Calculated properties

ScAs (Fm-3m), on the lattice of ScS
functional: PBE
Poisson's ratio ν$_H$ in the Hill approximation: 0.294
longitudinal sound velocity v$_l$ (polycrystalline): 6.618 km/s
transverse acoustic velocity v$_T$ in polycrystalline form: 3.575 km/s
elastic Debye temperature θ$_D$: 455.8 K

rock-salt rubidium bromide (No. 225)
functional: PBE
Poisson's ratio ν$_H$ in the Hill approximation: 0.274
longitudinal sound velocity v$_l$ (polycrystalline): 2.529 km/s
transverse acoustic velocity v$_T$ in polycrystalline form: 1.411 km/s
elastic Debye temperature θ$_D$: 133.2 K
measured: Poisson's ratio = 0.29 (polycrystal, 298 K), longitudinal speed of sound = 2.591 km/s (isotropic speed), transverse speed of sound = 1.403 km/s (isotropic speed), Debye temperature = 131 K (calorimetric, limit T to 0 K)

cubic boron antimonide
functional: PBEsol
Poisson's ratio ν$_H$ in the Hill approximation: 0.178
theoretical Vickers hardness (H$_v$, empirical model): 13.06 GPa
longitudinal sound velocity v$_l$ (polycrystalline): 5.984 km/s
transverse acoustic velocity v$_T$ in polycrystalline form: 3.744 km/s
elastic Debye temperature θ$_D$: 470.0 K

fluorite-type strontium chloride (No. 225)
functional: PBEsol
Poisson's ratio ν$_H$ in the Hill approximation: 0.326
longitudinal sound velocity v$_l$ (polycrystalline): 4.268 km/s
transverse acoustic velocity v$_T$ in polycrystalline form: 2.170 km/s
elastic Debye temperature θ$_D$: 240.0 K
measured: Poisson's ratio = 0.292, longitudinal speed of sound = 4.284 km/s (fluorite, single crystal, 298 K, isotropic Hill average from single-crystal elastic constants, Brillouin scattering), transverse speed of sound = 2.173 km/s (fluorite, single crystal, 298 K, isotropic Hill average from single-crystal elastic constants, Brillouin scattering), Debye temperature = 224 K (fluorite, calorimetric, from low-temperature specific heat)